First-principles data

[r²SCAN+rVV10] orthorhombic Y2S3 (#70): formation energy = -2.4 eV atom⁻¹ [measured: Y2S3 (P21/m): formation enthalpy = -1180 kJ/mol (298 K)]
[PBEsol] Si: the Si(001) surface with 1 Sb, 1 Si and 3 H added, structure b35f54: energy referenced to the starting point = -2.05 eV
[PBE with saddles] polycrystalline Cu containing 0.18% Zr (grain size 80 nm, Σ5(100) twist boundaries): solute remaining in the grains = 0.089 at%, segregation energy ΔE_seg = -0.913 eV, log10 lifetime (h) = 3.95
[DFT (PBE)] cubic Li2AgBi (#216): crystal density = 6.85 g cm⁻³, energy relative to the most stable decomposition products = 3 meV atom⁻¹, cohesive energy Ec = 2.43 eV atom⁻¹, electronic DOS g(EF) = 0.061 per eV per atom
[EAM (force field)] tetragonal Au2CuAl (#119) (remark: doubtful: it relaxed to a cell whose proportions differ from the given one's by over 8%): lowest q = 0 optical phonon frequency ν_opt (minus sign if imaginary) = 94.75 1/cm
[HSE06 hybrid DFT] tetragonal KAlO2 (#122): calculated Eg^dir = 5.75 eV, crystal density = 2.82 g cm⁻³, energy relative to the most stable decomposition products = -143 meV atom⁻¹
[r²SCAN+rVV10] demicheleite-(Cl) (BiSCl): formation energy = -0.8 eV atom⁻¹ [measured: formation enthalpy = -207.5 kJ/mol (powder, 298 K, decomposition pressure measurements)]
[SCAN] InP, -3% uniaxial strain along [001]: orientationally averaged effective hole mass (harmonic average) = 0.154 mₑ, elastic strain energy = 4.920 meV atom⁻¹, uniaxial stress (+ tensile, − compressive) = -1.767 GPa [measured: unstrained InP (F-43m): hole mass = 0.64 m_e (weighted average)]
[r2SCAN meta-GGA] Na3Mn2OsO6 (Fddd): crystal density = 5.82 g cm⁻³, energy relative to the most stable decomposition products = 125 meV atom⁻¹, cohesive energy Ec = 4.62 eV atom⁻¹
[r2SCAN meta-GGA] orthorhombic KCu2F6 (#46): crystal density = 3.58 g cm⁻³, cohesive energy Ec = 3.64 eV atom⁻¹, electronic DOS g(EF) = 0.124 per eV per atom
[r2SCAN meta-GGA] Pb2SSe (P3m1): V/N = 29 Å3/atom
[r2SCAN meta-GGA] tetragonal EuRhSi (#109): net magnetic moment μ = 0.0 Bohr magnetons per atom
[HSE06 hybrid DFT] tetragonal Na2CdSnTe4 (#121): calculated Eg^dir = 1.21 eV
[DFT (PBEsol)] CsCl-type TaMo: ρ(300 K) = 4 micro-ohm cm
[DFT (PBEsol)] rhombohedral NaLiTa2O6 (#155): calculated minimum direct band gap = 3.086 eV
[r2SCAN meta-GGA] CdZnGe2P4 (I-4): conduction-band effective mass = 0.26 mₑ